Simulation summary

formula	symmetry	case	functional	remark	result	expt.
NiCrO5P	C2/c	-	r2SCAN meta-GGA	-	density 4.34 g/cm³; energy above competing phases -24 meV/atom; cohesive energy 5.37 eV/atom	-
Os3ReZrCe(0001) slab	P-3m1	-	DFT (PBE)	-	surface energy 1.9 J/m²	-
rock-salt scandium arsenide	Fm-3m	-2% (001) biaxial strain	PET-OMAD-S (machine-learned potential)	-	energy relative to the unstrained cell 12.08 meV/atom; mean in-plane stress, positive in tension -5.131 GPa	-
CoPtO2	R-3m	+4.5% (0001) biaxial strain	DFT (PBE)	doubtful	density of states within about 0.2 eV of the Fermi level 0.117 states/eV per atom	-
beta-lutetium borate	-	-	DFT (PBEsol)	-	shear modulus (Hill average) 66.08 GPa; Young's modulus (Hill average) 173.7 GPa; elastic constant C11 295.3 GPa; elastic constant C12 127.3 GPa; elastic constant C13 111.2 GPa	-
PdNb2	Fmmm	-	r2SCAN+rVV10	-	volume 17 Å³ per atom	-
VLaF7	Pmmn	-	r2SCAN+rVV10	-	largest atomic moment 0.73 μB; magnetisation 0.00 T; lead of parallel spins over the best other order -10 meV per magnetic atom	-
AlZn2Lu	Fm-3m	-	DFT (PBE)	-	calculated band gap 0.0 eV	-
FeOCl-type zirconium nitride bromide	-	atomically thin sheet, 2 layers thick	MACE-MPA-0+D3(BJ) (machine-learned potential)	-	cleavage energy 0.2 J/m²	-
Cr2RhPt5	I4/mmm	-	DFT (PBE)	-	calculated band gap 0.0 eV	-
Al2Co	Fm-3m	-	r2SCAN meta-GGA	-	volume 15 Å³ per atom	-
Hf2MgO5(001) slab	Cmcm	film 15.5 angstroms in thickness	HSE06@PBE	-	calculated band gap 5.2 eV	-
CuW2Ta	F-43m	-	DFT (PBEsol)	-	lowest optical phonon at the zone centre (negative if imaginary) 128.2 cm⁻¹	-
Dy2CoCrO6	P21/c	-	r2SCAN meta-GGA	-	spin polarisation of a current along its best direction 0.0 %; largest altermagnetic splitting 0.00 eV; mean altermagnetic splitting 0.000 eV	-
AlYN2	P3m1	biaxially strained by +3% in the (0001) plane, cell otherwise fixed	DFT-LDA	-	calculated smallest direct gap 2.066 eV	-
SrScF5	C2/c	-	r2SCAN meta-GGA	-	electronic permittivity by r2SCAN 2.06	-
hexagonal lithium phosphide	-	+2% (0001) biaxial strain	PBEsol+D3	-	energy relative to the unstrained cell 4.432 meV/atom; mean in-plane stress, positive in tension 2.431 GPa	-
C54 titanium disilicide	-	uniaxially strained by +0.75% along [010]	WC	-	density of states within about 0.2 eV of the Fermi level 0.365 states/eV per atom	-
Mo2Ta	I4/mmm	-	DFT (PBE)	-	volume 16 Å³ per atom	-
WSiC2	R3m	-	MACE-MPA-0 (machine-learned potential)	without LO-TO splitting	highest zone-center phonon frequency 699 cm⁻¹	-
Pt2Na2B	P4/mbm	-	r2SCAN meta-GGA	-	width of the clear window above the lowest plasmon 0.13 eV; width of the hyperbolic range of photon energy 0.34 eV; chroma C* 14; lightness L* 57; redness a* 1; yellowness b* -14	-
WSSe	-	atomically thin sheet, 2L, θ = 180°, S atop Se	DFT-LDA	doubtful	ionization potential 4.7 eV	-
Rh2AlCu3O6	C2/m	-	DFT (PBEsol)	doubtful	hole mass (harmonic mean over directions) 2.262 m_e	-
OsSe2	Pa-3	-	r2SCAN meta-GGA	-	volume 18 Å³ per atom	volume = 17.52 Å³/atom (diffraction)